With r2SCAN, we obtain for Rh<sub>9</sub>Y<sub>4</sub>Ge<sub>5</sub> (space group R-3m) an electronic density of states at the Fermi level N(E<sub>F</sub>) of 0.47 per eV per atom. Calculations on Ni3Sn (space group P63/mmc) (-2.4% uniaxial strain along [1-100]) with HSE06 yield a volume per atom of 12 A^3/atom. When unstrained Ni3Sn (P63/mmc) is measured, the volume is 12.89 Å³/atom (diffraction). With r2SCAN, we obtain for Ga<sub>4</sub>Zn<sub>3</sub>Ba (space group P4/mmm) a Ga quadrupolar coupling constant C<sub>Q</sub> (absolute value) of 18.6 MHz and a highest-frequency Ga NQR line of 9.32 MHz. Calculations on Sc<sub>2</sub>SeP (space group R-3m) with HSE06 yield a lowest zone-center optical phonon frequency (negative if imaginary) of 169.7 cm⁻¹. With r2SCAN+rVV10, we obtain for BaSrMnS3 (space group Cmcm) a net spin moment of 0.0 μB/atom. With r2SCAN+rVV10, we obtain for PaLa<sub>3</sub>Na<sub>3</sub>S<sub>8</sub> (space group R-3m) a volume per atom of 26 A^3/atom. With HSE06, we obtain for AgAlCl<sub>4</sub> (silver tetrachloroaluminate) (space group I-4) a calculated minimum direct band gap of 5.32 eV and a calculated electronic band gap E<sub>g</sub> with SOC included of 5.11 eV. Calculations on a Fe substitutional on vanadium (Fe<sub>V</sub>) in β-divanadium pentoxide (2e site (0.2, 0.25, 0.4)) with r2SCAN+rVV10 with HSE06 band edges (remark: further charges may be stable) yield a zero-phonon line for hole capture in charge state -1 of 1.80 eV, a Franck–Condon shift for hole capture at charge -1 of 0.86 eV, an average phonon energy for hole capture in charge state -1 of 64 meV, a lower limit of the Huang-Rhys parameter for hole capture at q = -1 of 13.5, a classical hole capture barrier from the configuration coordinate diagram (initial charge -1) of 0.25 eV and a luminescence peak if a centre of charge -1 captures a hole radiatively of 0.94 eV.